We ran rev-vdW-DF2 on Hf3ZrTi2C3N3 (P31m) and found that its mean density of states in a window of roughly ±0.4 eV centred on EF is 0.344 states/eV per atom. We ran r²SCAN+D3(BJ) on a substitutional tantalum impurity at the hafnium site in ordered Hf0.5Zr0.5S1.5Te0.5 (P3m1) (1 of 4 replaced) (remark: doubtful) and found that its mean density of states in a window of roughly ±0.4 eV centred on EF is 0.273 states/eV per atom. We ran vdW-DF-cx on NbVN2 (P3m1) and found that its mean density of states in a window of roughly ±0.4 eV centred on EF is 0.583 states/eV per atom. When AgIr (P4/mmm) is calculated with PBEsol, the mean density of states in a window of roughly ±0.4 eV centred on EF is 1.320 states/eV per atom, the spin polarisation near the Fermi level is -4.82 % and the maximum atom-resolved spin moment is 0.327 μB. We ran PBEsol on Li3La (Pm-3m) and found that its mean density of states in a window of roughly ±0.4 eV centred on EF is 1.383 states/eV per atom and its maximum zone-centre phonon frequency ω_max of the modelled cell is 268.3 1/cm. When YNiAl (P-62m) is calculated with PBEsol, the mean density of states in a window of roughly ±0.4 eV centred on EF is 0.723 states/eV per atom. When MnNbP2 (P-3m1) is calculated with BLYP, the mean density of states in a window of roughly ±0.4 eV centred on EF is 0.644 states/eV per atom, the spin polarisation near the Fermi level is -17.72 % and the maximum atom-resolved spin moment is 2.003 μB. We ran PBEsol on HfScN2 (P4/mmm) and found that its mean density of states in a window of roughly ±0.4 eV centred on EF is 0.201 states/eV per atom, its G_Hill is 190.4 GPa, its VRH-averaged elastic modulus E is 458.2 GPa, its maximum zone-centre phonon frequency ω_max of the modelled cell is 523.5 1/cm, its formation energy referenced to the Fm-3m phases of HfN and ScN is -85.92 meV/atom and its Poisson's ratio (Voigt–Reuss–Hill average) is 0.203. We ran PW91 on MoNiP (P-62m) and found that its mean density of states in a window of roughly ±0.4 eV centred on EF is 0.660 states/eV per atom. When Ta2HfNbV2C4 (Pc) (2 + 2 superlattice) is calculated with MS2, the mean density of states in a window of roughly ±0.4 eV centred on EF is 0.304 states/eV per atom. We ran PBEsol on copper (Cu) and found that its mean density of states in a window of roughly ±0.4 eV centred on EF is 0.317 states/eV per atom, its G_Hill is 59.00 GPa, its VRH-averaged elastic modulus E is 158.2 GPa, its elastic tensor component C11 is 205.3 GPa, its elastic tensor component C12 is 144.8 GPa and its elastic tensor component C44 is 92.14 GPa. Experiment gives it a shear modulus of 45 GPa (fcc), a Young's modulus of 117 GPa (bulk material), a C11 of 168 GPa (fcc, single crystal), a C12 of 122 GPa and a C44 of 75.4 GPa (at room temperature, by averaging published measurements, on single crystals). When palladium (Pd) is calculated with PBEsol (remark: doubtful), the mean density of states in a window of roughly ±0.4 eV centred on EF is 1.618 states/eV per atom.